hcp Ru (P63/mmc): theory against experiment

Heat capacity at 300 K. Calculations give 23.88 J/(K mol Ru) with DFT-r2SCAN, 23.71 J/(K mol Ru) with DFT (LDA), 23.78 J/(K mol Ru) with DFT-PBEsol and 23.18 J/(K mol Ru) with PET-OMAD-S (machine-learned potential). Measurements give 24.1 J/(mol K) (heat capacity, 298.15 K, evaluated compilation) and 25.3 J/(mol K) (heat capacity, hcp, 298 K).

Young's modulus. Calculations give 510 GPa with vdW-DF3-opt2, 486 GPa with DFT-PBE, 545 GPa with revTPSS, 455 GPa with LAK, 520 GPa with DFT-r2SCAN, 530 GPa with vdW-DF-cx, 593 GPa with PBE0, 537.5 GPa with MACE-MPA-0 (machine-learned potential), 538 GPa with DFT-PBEsol, 578 GPa with DFT-HSE06, 358.6 GPa with GFN1-xTB (tight binding), 552.3 GPa with DFT (LDA), 548 GPa with AM05 and 536 GPa with r²SCAN+rVV10. Measurements give 411.88 GPa and 414 GPa (static).

Electron-phonon coupling. Calculations give 0.47 with linear response in r²SCAN. Experiment gives 0.38 (by McMillan's formula, from Tc and Debye temperature with mu* = 0.13) and 0.41 (empirical, from tunnelling, Tc and specific heat).

Longitudinal speed of sound. Calculations give 7.285 km/s with MACE-MPA-0 (machine-learned potential), 6.79 km/s with PET-OMAD-S (machine-learned potential), 7.13 km/s with r²SCAN+rVV10, 7.11 km/s with revPBE+D3, 7.61 km/s with EAM (force field), 6.75 km/s with RPBE, 7.116 km/s with DFT-PBEsol, 7.13 km/s with r²SCAN+D3, 7.05 km/s with DFT-r2SCAN, 6.83 km/s with optB88-vdW, 7.205 km/s with DFT (LDA), 6.925 km/s with DFT-PBE, 6.78 km/s with revPBE and 6.96 km/s with rev-vdW-DF2. In the lab it is 6.78 km/s (single crystal, 295 K), 6530 m/s, or 6.53 km/s (hcp, 293 K) and 6728 m/s, or 6.728 km/s (polycrystal, 293 K).

Thermal expansion at 300 K. Calculations give 6.036 10⁻⁶/K with DFT-r2SCAN, 5.767 10⁻⁶/K with PET-OMAD-S (machine-learned potential), 5.533 10⁻⁶/K with DFT (LDA) and 5.825 10⁻⁶/K with DFT-PBEsol. Measurements give 6.4 10⁻⁶/K (298 K) and 6.7 10⁻⁶/K (polycrystal, 273 to 373 K).

C66. Calculations give 186 GPa with BEEF-vdW, 221 GPa with DFT (LDA), 200 GPa with rev-vdW-DF2, 208 GPa with PBE+D3, 193 GPa with DFT-PBE, 201 GPa with optB86b-vdW, 240 GPa with PBE0, 215 GPa with revTPSS, 216 GPa with AM05, 212 GPa with DFT-PBEsol, 205 GPa with DFT-r2SCAN, 209 GPa with r²SCAN+D4, 230 GPa with DFT-HSE06 and 224 GPa with r²SCANh. In the lab it is 187.4 GPa (hexagonal, single crystal, 298 K) and 187.5 GPa (hcp, 300 K).